Simulation summary

| Formula | Space group | Case | Functional | Remark | Average volume per atom [A^3/atom] | lab value |
|---|---|---|---|---|---|---|
| CrV₂MoN₄ | P-3m1 | - | PET-OMAD-S (machine-learned potential) | - | 9 | - |
| HfNi₂P₂ | P-3m1 | - | DFT (r2SCAN) | - | 14 | - |
| CoOF | P4₁2₁2 | moments aligned in the same direction | DFT-PBEsol | - | 9 | - |
| Ta | Im-3m | - | mBEEF | - | 17 | volume = 18.01 Å³/atom (diffraction) |
| Hf₄MnFeIr₂ | P4/mmm | 1/1 superlattice | DFT-PBEsol | - | 16 | - |
| Na₃Sn₂ClF₆ | R-3c | - | r2SCANh | - | 17 | - |
| AgAlSe2 | P-4m2 | -1.5% biaxial strain in the (001) plane | PBEsol+D3(BJ) | - | 23 | unstrained AgAlSe2 (I-42d): volume = 23.83 Å³/atom (diffraction) |
| AlB2-type VB₂ | P6/mmm | -0.8% biaxial strain parallel to (0001) | DFT (LDA) | - | 7 | unstrained VB2 (P6/mmm): volume = 7.93 Å³/atom (295 K, diffraction) |
| D03 Fe3Ga | Fm-3m | - | hybrid DFT (HSE06) | - | 13 | Fe3Ga (Pm-3m): volume = 12.67 Å³/atom (diffraction) |
| Co₅PtCu₆ | P-62m | - | hybrid DFT (HSE06) | doubtful | 12 | - |
| Li₆Np₂O₇ | P-1 | - | DFT (r2SCAN) | - | 12 | - |
| Pt₃GeBi₅ | P31m | - | optB86b-vdW | - | 25 | - |
| HfTaSi | Ima2 | - | PET-OMat-S (machine-learned potential) | - | 17 | - |
| MgZrRuIr | F-43m | - | DFT (r2SCAN) | - | 16 | - |
| Y₈NiIn₃ | P6₃mc | - | DFT (r2SCAN) | - | 28 | - |
| Cs₂USe₃ | C2/m | - | r2SCAN+rVV10 | - | 36 | - |
| SrAg₂Au₃ | Cmcm | - | DFT (r2SCAN) | - | 23 | - |
| Mg₄MnCd₃S₄Te₄ | Cm | uniaxially strained by +3% along [010] | DFT (r2SCAN) | - | 29 | - |
| C₂₂H₁₇As | P2₁ | - | r2SCAN+rVV10 | - | 10 | - |
| LiTlS | P3m1 | - | N12 | - | 24 | - |
| Co₄Ti₃Al | Im-3m | - | vdW-DF-cx | - | 12 | - |
| Tl₂BaZnF₆ | R-3 | - | DFT (r2SCAN) | - | 18 | - |
| Hf₂ZrN | Cmmm | - | OFR2 | - | 17 | - |
| Ba₆Ni₃O₁₁ | Immm | - | DFT (r2SCAN) | - | 15 | - |
| CaLa₂YCo | P4/mmm | - | DFT (r2SCAN) | - | 33 | - |
| Y₅In | P4/mmm | - | SevenNet-0 (machine-learned potential) | - | 31 | - |
| ScPtAuCu | Pmmm | - | DFT-PBEsol | - | 16 | - |
| Sr₂MgAl₃ | Cm | - | MACE-MPA-0 (machine-learned potential) | - | 27 | Sr2MgAl3 (P63/mmc): volume = 29.69 Å³/atom (293 K, diffraction) |
| CaAg2Al2 | P4/nmm | - | DFT (r2SCAN) | - | 21 | - |
| Sn2Cd3SeTe4 | I4mm | - | DFT (r2SCAN) | - | 29 | - |
| BiAl₂SbO₆ | P4/m | - | DFT (r2SCAN) | - | 13 | - |
| In2PSb | Cm | - | SevenNet-l3i5 (machine-learned potential) | - | 31 | - |